formula, source, unit cell volume
"CeRh2 (Fd-3m, 24 atoms per cell, X-ray diffraction)", experimental, "428.8 Å³, or 17.87 Å³ per atom"
"Pt5InAs (tetragonal, P4/mmm, 7 atoms per cell)", experimental, "112.7 Å³, or 16.10 Å³ per atom"
"CaMg(CO3)2 (dolomite, R-3, hexagonal axes, Z = 3)", experimental, "320.5 Å³, or 10.68 Å³ per atom"
"Ba2Mg(BO2)6 (R-3, hexagonal axes, 63 atoms per cell, single crystal, single-crystal X-ray diffraction)", experimental, "728.7 Å³, or 11.57 Å³ per atom"